Computed values

We ran r²SCAN on MnRu<sub>2</sub>In<sub>3</sub> in P4/mmm and found that its total magnetic moment per atom is 0.63 Bohr magnetons per atom.
We ran r²SCAN on TaCo3 in I4/mmm and found that its average volume per atom is 12.1 Å³ per atom. In the lab, TaCo3 (Pm-3m) shows a volume of 12.36 Å³/atom (diffraction).
When Mo<sub>2</sub>AsP in Imm2 is calculated with r²SCAN, the imaginary part of the interband dielectric function at 0.5 eV is 39, the imaginary part of the interband dielectric function at 0.75 eV is 25, the imaginary part of the interband dielectric function at 1 eV is 20, the imaginary part of the interband dielectric function at 1.25 eV is 16, the imaginary part of the interband dielectric function at 1.5 eV is 16 and the imaginary part of the interband dielectric function at 2 eV is 23.
We ran GGA-PBEsol on Zn<sub>4</sub>N in Pm-3m and found that its average volume per atom is 13.8 Å³ per atom.